r2SCAN meta-GGA gives Ag3AlSn (space group P21/m) a density of electronic states at ε_F of 0.32 per eV per atom.

r²SCAN+rVV10 predicts that triclinic C36H22F10 (space group P-1) has an average Bader charge of C of 0.15 e, an average Bader charge of H of 0.05 e and an average Bader charge of F of -0.67 e.

r²SCAN+SOC predicts that BiScO4 (space group P2/c) has an intrinsic Seebeck coefficient along the direction of highest electrical conductivity at 900 K of -781 μV/K, an intrinsic thermopower along the second most conductive direction at 900 K of -803 μV/K and a thermoelectric power of the undoped crystal along its least conducting principal axis at 900 K of -544 μV/K.

r2SCAN meta-GGA predicts that tetragonal Rb3NiO2 (space group P41212) has a number of 4p electrons per rubidium atom in filled states of 5.9, an occupied Rb 4p band centre relative to the VBM of -12.62 eV, a number of 3d electrons per nickel atom in filled states of 8.5, an occupied Ni 3d band centre relative to the VBM of -1.95 eV, a number of 2p electrons per oxygen atom in filled states of 5.2 and an occupied O 2p band centre relative to the VBM of -3.42 eV.

r²SCAN+rVV10 gives triclinic C18H28Cl4N4O10S2Zn (space group P-1) a B_0 of 15 GPa.

r²SCAN+rVV10 with HSE06 band edges predicts that N on the S site in tetragonal CsDyS4 (space group P4/nbm) (remark: further charges may be stable) has an emission linewidth at 300 K for electron capture by the 0 charge state of 0.40 eV.

r2SCAN meta-GGA predicts that Zr3Zn4Sn2 (space group C2/m) has a bulk resistivity times mean free path along the axis where the product is largest of 70.6 ×10⁻¹⁶ Ω m².

r²SCAN+rVV10 predicts that a film of NaCl(100) on LaOF(001) has a work of interfacial separation of 0.866 J m⁻², a shortest interatomic distance across the interface of 2.14 Å and a dipole potential step across the interface of -1.52 eV.

PBEsol+DMFT at 600 K with a fixed double counting, paramagnetic predicts that Ti2MoTe4 (space group C2/m) (double counting: fixed, bands: pbesol, kelvin: 600) has a DMFT gap in the paramagnetic phase of 0.0 eV, a largest long-lived local moment along one axis in paramagnetic DMFT of 1.35 μB and a largest unscreened (instantaneous) local moment along one axis within DMFT of 2.14 μB.

As measured, BAs (F-43m) has a shear modulus of 128 GPa (zinc blende, single crystal, from measured elastic constants) and a Young's modulus of 388 GPa (cubic, single crystal). r²SCAN+rVV10 predicts that zinc-blende boron arsenide has a shear modulus of elasticity of 138 GPa and a Young's modulus of 313 GPa.

r2SCAN meta-GGA predicts that TiNb2Rh3 (space group Cmmm) has an average Bader charge of Ti of 1.44 e, an average Bader charge of Nb of 1.06 e and an average Bader charge of Rh of -1.19 e.

r2SCAN meta-GGA gives tetragonal HgAl2SiSb4 (space group I-42m) a shear modulus of elasticity of 30 GPa and a Young's modulus of 76 GPa.

r2SCAN meta-GGA gives tetragonal ZrV2Ga4 (space group I4/mmm) a volume of 15.5 Å³/atom.

r2SCAN meta-GGA gives hexagonal Zr5Sn3N (space group P63/mcm) a critical temperature T_c (Coulomb pseudopotential μ* = 0.10) of 1.1 K and a critical temperature T_c (Coulomb pseudopotential μ* = 0.16) of 0.22 K.

r²SCAN+rVV10 gives monoclinic Ni2PdTe3 (space group P21/m) a N_3d(E_F) of Ni in states/(eV·Ni atom) of 0.74, a N_4d(E_F) of Pd in states/(eV·Pd atom) of 0.35, a N_5s(E_F) of Te in states/(eV·Te atom) of 0.017 and a N_5p(E_F) of Te in states/(eV·Te atom) of 0.58.

MACE-MPA-0 (machine-learned potential) predicts that Na2IrF6 (space group P-31m) (+1% biaxial strain in the (0001) plane) has a volume of 14.4 Å³/atom.

BEEF-vdW gives rhombohedral Mg2GaN (space group R-3m) (remark: without LO-TO splitting) a highest optical phonon frequency at Γ of 491 cm^-1.

r²SCAN shifted to the HSE06 gap gives K3PuV2O8 (space group P-3m1) an ordinary-ray index of refraction at a wavelength of 589 nm of 2.26 and an index of refraction for c-polarized light (589 nm) of 2.08.

r²SCAN with HSE06 band edges gives the WGe2–4H-SiC(000-1) interface (remark: this method failed its lab check) a Schottky barrier Φ_n of 1.82 eV and a Schottky barrier Φ_p of 1.31 eV.

r²SCAN+rVV10 predicts that tetragonal SrEuI2F2 (space group P4mm) has an electron mass m* in the basal (ab) plane of 0.64 m₀ and an effective electron mass in the c direction of 0.57 m₀.

HSE06+SOC predicts that In0.375Ga0.625P/AlAs0.25P0.75 on GaAs(001) has an E_c(AlAs0.25P0.75) - E_c(In0.375Ga0.625P) of -0.438 eV, an E_v(In0.375Ga0.625P) - E_v(AlAs0.25P0.75) of 0.357 eV, a theoretical bandgap of In0.375Ga0.625P of 1.95 eV and a theoretical bandgap of AlAs0.25P0.75 of 1.87 eV.

HSE06 hybrid DFT predicts that B33 NiTi (space group Cmcm) (-1.5% biaxial strain in the (001) plane, other dimensions held) has a N(E) within ~0.2 eV of E_F of 0.246 states/eV per atom, an avg. Fermi velocity v_F of 4.102 10⁵ m/s, an E_strain of 6.826 meV atom⁻¹ and a mean biaxial stress (tension positive) of -5.804 GPa.

HSE06 hybrid DFT predicts that rhombohedral Ga4Al3N7 (space group R3m) has a conduction-band effective mass of 0.35 m₀.

r²SCAN+rVV10 predicts that rhombohedral Tl2SrInI6 (space group R3) has an energy above hull (E_hull) of 100 meV atom⁻¹, an atomization energy per atom of 2.76 eV per atom, a mass per unit volume of 5.14 g/cm3 and a ΔE_f with SOC of -0.913 eV per atom.

a dielectric-dependent hybrid+SOC gives SrTiO3/AgTaO3, coherently strained to (001)-oriented LaGaO3 (remark: this method failed a lab check: barrier for electrons) an E_c(AgTaO3) - E_c(SrTiO3) of 0.109 eV.

r2SCAN meta-GGA gives monoclinic BiMgVO5(010) surface (space group P21/c) (O termination above O) a Δz of surface O (positive away from the slab center) of -0.28 Å.

r2SCAN meta-GGA predicts that the (001) surface of Mn2Al9 (space group P21/c) (ending in Mn over Al) has a vacuum work function of 4.02 eV.

DFT-LDA predicts that Ti3MoPt (space group Cmcm) (remark: doubtful: it includes the strain energy of another functional's geometry) has an E_form of -0.56 eV per atom.

r2SCAN meta-GGA predicts that Bi on the P site (4-fold site) in CaBe2Ge2-type ThCo2P2 (1 in 12) has a substitution energy of 4.05 eV.

HSE06+SOC predicts that electrons in Zr3Pd4As4 (space group Pm) has a S (300 K, doping 1e+18 cm⁻³) of -3 μV/K, a S (300 K, doping 1e+19 cm⁻³) of -3 μV/K, a S (300 K, doping 1e+20 cm⁻³) of -4 μV/K and a S (300 K, doping 1e+21 cm⁻³) of -12 μV/K.

r²SCAN+rVV10 gives KThPt2Sb2 (space group P-3m1) an electric field gradient V_zz at K of -0.42 ×10²¹ V/m², an asymmetry parameter of the electric field gradient at K of 0.00, an absolute value of eQV_zz/h at the potassium nucleus of 0.614 MHz, a frequency of the uppermost K NQR line of 0.307 MHz and an asymmetry parameter of the electric field gradient at Th of 0.00.

r2SCAN meta-GGA predicts that LaY3S4 (space group Pm-3m) has a shear modulus of elasticity of 44.9 GPa, a Young's modulus of 116 GPa, a Poisson's ratio (μ) of 0.30, a mass per unit volume of 4.97 g/cm3, a B of 94.7 GPa and a universal anisotropy of 2.8.